First-principles data

With GGA-PBEsol, we obtain for Pt2ScZn3 (P6/mmm) an atomic volume of 15.9 Å³ per atom.
Calculations on C2F4 (P21/c) with r²SCAN+rVV10 yield an atomic volume of 11.7 Å³ per atom.
Calculations on Cd7MgS6Se2 (P3m1) with GGA-PBEsol yield an atomic volume of 25.4 Å³ per atom.
Calculations on BiGa4P3 (P-43m) with PBEsol+D3(BJ) yield an atomic volume of 22.4 Å³ per atom.
Calculations on Ba3InS4Cl (I4/mcm) with r²SCANh yield an atomic volume of 28.4 Å³ per atom. Experiment gives Ba3InS4Cl (I4/mcm) a volume of 27.93 Å³/atom (296 K, diffraction).
With Stillinger-Weber (force field), we obtain for Cd2STe (Pmn21) (at 0.5 GPa) an atomic volume of 28.8 Å³ per atom.
With r²SCAN+rVV10, we obtain for CdCeCsSe3 (Cmcm) an atomic volume of 32.9 Å³ per atom. Measurements on it find a volume of 32.91 Å³/atom (153 K, diffraction).
With r2SCAN meta-GGA, we obtain for Fe6GeSi (P4/mmm) an atomic volume of 11.6 Å³ per atom.
With r2SCAN meta-GGA, we obtain for Au2Ga4Sc (R-3m) an atomic volume of 17.9 Å³ per atom.
With r²SCAN+rVV10, we obtain for ZrC5H5Br3 (P-1) an atomic volume of 14.5 Å³ per atom. Experiment gives it a volume of 14.62 Å³/atom (150 K, diffraction).
Calculations on Ge2RuSc2 (C2/m) with r2SCAN meta-GGA yield an atomic volume of 18.0 Å³ per atom.
Calculations on Mo2V3 (R-3m) with r2SCAN meta-GGA yield an atomic volume of 14.1 Å³ per atom.
With PET-OMat-S (machine-learned potential), we obtain for HfScSnZn (P4mm) an atomic volume of 20.3 Å³ per atom.
With r2SCAN meta-GGA, we obtain for Ge2Si11C (Imm2) (+1.6% biaxial strain in the (100) plane) an atomic volume of 19.3 Å³ per atom.
Calculations on C2Ta3Ti (P21/c) (treated as non-magnetic) with r2SCAN meta-GGA yield an atomic volume of 13.6 Å³ per atom.
Calculations on a random substitutional alloy of Lu0.5In1.5O3 (Ia-3) with r2SCAN meta-GGA yield an atomic volume of 13.3 Å³ per atom.